Calculated properties

nickel gallium oxide (NiGaO3) [R-3, No. 148], (001) facet, 8.8 Å thick layer; HSE06; maximum local spin moment: 1.712 Bohr magnetons
Ni2V2O7 [C2/c]; PBEsol (remark: not the ground state); maximum local spin moment: 1.477 Bohr magnetons
spinel MgV2O4 [Fd-3m]; HSE06 (remark: not the ground state); maximum local spin moment: 1.867 Bohr magnetons [experiment: ordered moment = 0.47 μB (for V, the component along c, at a low temperature, by neutron diffraction, on a single crystal)]
Sr2NiSeO6 [I4/m]; r2SCAN (remark: not the ground state); maximum local spin moment: 1.675 Bohr magnetons